We ran a hybrid's calculation of manganese's light (HSE06 ΔSCF on r2SCAN+U's structure, scaled to measurement) on Sr2Mg(BO3)2 [C2/m] and found that its Mn²⁺ photoluminescence (PL) energy is 1.823 eV.
We ran HSE06+D3 on C10H6S2 [P-1, #2] (remark: doubtful) and found that its reciprocal of the direction-averaged inverse hole effective mass is 3.211 m_0.
When LaY3N4 [Pmn2_1, #31] is calculated with HSE06 hybrid DFT, the calculated bandgap energy is 1.95 eV.
We ran r2SCAN+rVV10 on Cs3LaBi2O6 [P-3m1] and found that its κ_L along a at room temperature (BTE, r2SCAN) is 2.36 W m⁻¹ K⁻¹, its lattice contribution to the thermal conductivity along b at room temperature (Boltzmann transport, r2SCAN meta-GGA) is 2.36 W m⁻¹ K⁻¹, its lattice thermal conductivity κ_L in the c direction at room temperature from the phonon BTE with the r2SCAN functional is 1.17 W m⁻¹ K⁻¹, its r2SCAN BTE mean free path Λ_50 at 50% thermal conductivity accumulation at room temperature is 30.1 nm, its mean κ_lat at room temperature with no phonon–isotope scattering (r2SCAN phonon BTE) is 1.96 W m⁻¹ K⁻¹ and its relative weight of four-phonon processes in the scattering of heat-conducting phonons at room temperature (r2SCAN Boltzmann transport) is 8.5 %.
When ZnInGaO4 [Cmcm, #63] is calculated with r2SCAN meta-GGA, the electron Fröhlich coupling constant is 1.23, the binding energy of the electron polaron is 70 meV, the polaronic electron mass is 0.27 m_0, the Fröhlich α (holes) is 4.03, the hole-polaron binding energy E_b is 252 meV and the average LO phonon energy is 56 meV.
When B2 TmIr is calculated with r2SCAN meta-GGA, the ΔH_f is -1.05 eV atom⁻¹.
When KAlP [C2/m, #12] is calculated with r2SCAN meta-GGA, the formation energy relative to the convex hull is 38 meV/atom, the cohesive energy E_c is 3.23 eV atom⁻¹ and the D_calc is 2.24 g/cm3.
We ran HSE06 + spin-orbit coupling on hole-type charge carriers in t-Na3PS4 and found that its Seebeck coefficient S at T = 600 K and doping concentration 1e+18 cm⁻³ is 702 uV/K, its Seebeck coefficient S at T = 600 K and doping concentration 1e+19 cm⁻³ is 504 uV/K, its Seebeck coefficient S at T = 600 K and doping concentration 1e+20 cm⁻³ is 310 uV/K and its Seebeck coefficient S at T = 600 K and doping concentration 1e+21 cm⁻³ is 137 uV/K.
We ran r2SCAN meta-GGA on Sc5HfGa6 [Immm, #71] and found that its density of electronic states at ε_F is 0.43 per eV per atom.
When Ag3HfF7 [Cm, #8] is calculated with r2SCAN meta-GGA, the lattice parameter along the a axis is 7.721 Å, the length of lattice vector c is 6.261 Å, the D_calc is 6.640 g/cm3, the average nearest-neighbor distance is 2.137 Å and the β (conventional cell) is 120.0 °.
We ran r2SCAN meta-GGA on Ta5Ge [Cmmm, #65] and found that its L* value is 80, its CIELAB a* is 1, its CIELAB yellow-blue coordinate b* is 6 and its metric chroma C*_ab is 6.
We ran r2SCAN meta-GGA on Ba3SrCa2F6 [C2/m, #12] and found that its D_calc is 3.558 g/cm3, its average nearest-neighbor distance is 2.403 Å, its lattice parameter along the a axis is 7.631 Å, its lattice parameter b is 13.25 Å, its length of lattice vector c is 6.885 Å and its β (conventional cell) is 111.6 °.
When CsH2PO3 [P2_1/c, #14] is calculated with HSE06 hybrid DFT, the calculated minimum direct band gap is 7.90 eV and the calculated E_g^SOC is 7.89 eV.
We ran r2SCAN meta-GGA on Na2UNpN4 [P2/m, #10] and found that its closest U–N contact distance is 2.23 Å, its closest Np–N contact distance is 2.28 Å and its closest Na–N contact distance is 2.65 Å.
When Pt3In2Sn2 [C2/m, #12] is calculated with HSE06 hybrid DFT, the calculated bandgap energy is 0.00 eV.
We ran r2SCAN+U on Li3Ni2OsO6 [C2/m, #12] and found that its V_zz at the Ni nucleus is 0.74 ×10²¹ V/m², its quadrupole asymmetry parameter for nickel is 0.50, its Ni quadrupolar coupling constant C_Q (absolute value) is 2.89 MHz and its highest zero-field quadrupole resonance frequency of the Ni nuclei is 1.50 MHz.